Iridium (Ir)
First ionization potential: 8.97 eV

Platinum (Pt)
First ionization potential: 8.96 eV

Gold (Au)
First ionization potential: 9.23 eV

Mercury (Hg)
First ionization potential: 10.44 eV

Thallium (Tl)
First ionization potential: 6.11 eV

Lead (Pb)
First ionization potential: 7.42 eV

Bismuth (Bi)
First ionization potential: 7.29 eV

Polonium (Po)
First ionization potential: 8.42 eV

Astatine (At)
First ionization potential: 9.32 eV

Radon (Rn)
First ionization potential: 10.75 eV